Computed values

Calculations on KBaPo3 (Cmcm) with r2SCAN+rVV10 yield a net magnetic moment of 0.00 μB per atom.

With r2SCAN, we obtain for Li13Sn5 (P-3m1) a formation energy of -0.44 eV per atom.

Calculations on calcium hydride fluoride (CaHF) (P-62m) with r2SCAN yield a net magnetic moment of 0.00 μB per atom.

With r2SCAN+rVV10, we obtain for CaGa2Br5Cl (P1) a net magnetic moment of 0.00 μB per atom.

Calculations on copper hydroxyfluoride (Cu(OH)F) (Pc) with r2SCAN yield a largest atomic moment of 0.68 μB, a magnetisation of 0.00 T and a lead of parallel spins over the best other order of -31 meV per magnetic atom.

With r2SCAN, we obtain for NaCdF3 (Pna21) a volume of 13.7 Å³ per atom.

Calculations on Pt3CuAl8 (I4/mmm) (wavelength: 532, thickness: 10) with r2SCAN, from the optical spectrum yield a plasma energy of the free electrons of 7.29 eV.

Calculations on the hexagonal tungsten disilicide(0001) surface (P6222) (8.9 Å thick film) with HSE06 yield a calculated band gap of 0.00 eV. As measured, WSi2 (hexagonal, P6222) has a band gap of 0.4 eV (film, resistivity vs temperature).

With r2SCAN, we obtain for AgCuFe2Te4 (I222) a net magnetic moment of 0.00 μB per atom.

With PBE, we obtain for Ti2VH6 (P-3m1) a formation energy of -0.40 eV per atom.

Calculations on a nanosheet of lead iodide (PbI2) with rSCAN yield an ionization potential of 6.74 eV.

Calculations on LiGa2IBr6 (P21) with r2SCAN+rVV10 yield a shear modulus of 4.7 GPa and a Young's modulus of 12 GPa.

With r2SCAN, we obtain for Cr3Si-type Nb3Sb a width of the hyperbolic range of photon energy of 0.00 eV, a chroma C* of 3, a lightness L* of 80, a redness a* of -3, a yellowness b* of 1 and a least plasma energy over polarisations of 2.43 eV.

With PBEsol, we obtain for Li8CrO6 (R-3) a net magnetic moment of 0.13 μB per atom.

With r2SCAN+rVV10, we obtain for magnesium indium telluride (MgIn2Te4) (R-3m) a volume of 34.2 Å³ per atom.

With SevenNet-0 (machine-learned potential), we obtain for HfZr2N3 (P-3m1) a lowest optical phonon at the zone centre (negative if imaginary) of 96.30 cm⁻¹.

Calculations on LaAu2Si2 (I4/mmm) with r2SCAN yield a calculated band gap of 0.00 eV.

With r2SCAN+rVV10, we obtain for Sb(NH2)Se (Immm) a net magnetic moment of 0.00 μB per atom.

With r2SCAN+U with independent particles and HSE06's gap, at long wavelengths, we obtain for Al3CrO6 (R3) (gap: HSE06, wavelength: 589, thickness: 500) a long-wave refractive index by independent particles of 1.83 and a long-wave birefringence by independent particles of 0.011.

With PBEsol, we obtain for CsCl-type IrAl (remark: without LO-TO splitting) a highest zone-center phonon frequency of 293 cm⁻¹.

With PBEsol, we obtain for cubic sodium sulfide a calculated least direct gap of 2.43 eV.

With PET-OMat-S (machine-learned potential), we obtain for hcp cadmium (-0.8% strain applied along the [0001] axis) (remark: doubtful: it relaxed to a cell whose proportions differ from the given one's by over 8%) a volume of 22.6 Å³ per atom. In experiments on unstrained Cd (P63/mmc), the volume is 21.59 Å³/atom (diffraction).

Calculations on Ca2PdPt2 (Immm) with r2SCAN yield a volume of 20.9 Å³ per atom.

With r2SCAN+rVV10, we obtain for CsPd2Br6Cl3 (P-6m2) a density of 3.56 g/cm³ and a cohesive energy of 2.50 eV/atom.